DFT results

| Crystal | Symmetry | System | Method | Remark | Result | measured |
|---|---|---|---|---|---|---|
| SrPd4Sn2 | I4/mcm | - | r²SCAN | - | ε2^inter(0.5 eV) 61; ε2^inter(0.75 eV) 48; ε2^inter(1 eV) 29; ε2^inter(1.25 eV) 17; ε2^inter(1.5 eV) 13; ε2^inter(2 eV) 10 | - |
| CaTaO2N | Pmc21 | on the r2SCAN structure | HSE06 with spin-orbit coupling | - | calculated minimum vertical gap between the valence and conduction bands 2.70 eV | CaTaO2N (alloy, Pnma): band gap = 2.6 eV |
| Rb3AuO(110)/CdTe(110) | - | - | r2SCAN+rVV10 with HSE06 band edges | - | band offset VBM(Rb3AuO) − VBM(CdTe) 1.21 eV; band offset CBM(Rb3AuO) − CBM(CdTe) 0.89 eV | - |
| orthorhombic LaGaO3 | - | - | revPBE+D3 | - | isotropic shear modulus 79.6 GPa; effective isotropic Young modulus Y 205 GPa; ν (polycrystalline) 0.287; elastic tensor component C11 241 GPa; elastic tensor component C12 99.8 GPa; elastic tensor component C13 105 GPa | - |
| Nd2CuO4-type La2PdO4 | - | (103) surface plane, top layer O, then O and La | r²SCAN | - | workfunction 5.63 eV | - |
| spinel Sn3N4 | Fd-3m | - | GGA-PBE | - | average volume per atom 13.6 A^3/atom | - |
| PdCuSc2 | Fm-3m | - | GGA-PBEsol | - | average volume per atom 17.1 A^3/atom | - |
| Cu2Fe3V(PO4)6 | P1 | - | r2SCAN+U | - | G-modulus 47.0 GPa; modulus of elasticity in tension 125 GPa; ν 0.33; mass per unit volume 3.54 g/cm³; hydrostatic bulk modulus 123 GPa; AU 0.83 | - |
| Ti2Ni2GaSb | I-42d | (112) surface, ending in GaSb over 2 Ni, from the bulk band edges | r²SCAN | - | VBM depth below vacuum 5.03 eV | - |
| Hf6MoIr5 | Cmmm | - | r²SCAN | - | DOS(EF) 0.51 per eV per atom | - |
| ramsdellite TiO2 | Pnma | holes in the valence band | r2SCAN + SOC | - | absolute Seebeck coefficient S(T = 900 K) at doping level N = 1e+18 cm⁻³ 786 μV/K; absolute Seebeck coefficient S(T = 900 K) at doping level N = 1e+19 cm⁻³ 588 μV/K; absolute Seebeck coefficient S(T = 900 K) at doping level N = 1e+20 cm⁻³ 391 μV/K; absolute Seebeck coefficient S(T = 900 K) at doping level N = 1e+21 cm⁻³ 204 μV/K | - |
| InGa4AlAs6 | Pm | neutral Va_In, 48-atom host supercell, chemical potentials taken from the elemental phases | r²SCAN | - | defect formation enthalpy ΔHf 3.40 eV | - |
| Cs3Mo6O2(PO4)2(P2O7)4 | P-1 | - | r2SCAN+U | - | C44 44.0 GPa; C55 26.8 GPa; C66 26.3 GPa; C14 -2.8 GPa; C15 0.0 GPa; C16 8.3 GPa | - |
| Sr4Ag2N | I4/mmm | - | r²SCAN | - | ε2^inter(3 eV) 6.9; ε2^inter(5 eV) 2.3 | - |
| Cu2CdGeSeS3 | Cm | - | HSE | - | calculated minimum vertical gap between the valence and conduction bands 1.41 eV; calculated band gap with SOC 1.41 eV | - |
| Cd2ZnSeTe2 | Cm | - | GGA-PBEsol | doubtful | orientationally averaged electronic relative permittivity εr,∞ 8.808; lattice thermal conductivity at room temperature, averaged over x, y and z 4.964 W/(m·K); κl,avg (300 K, no isotope scattering) 5.040 W/(m·K); static refractive index n(0) averaged over directions 2.968 | - |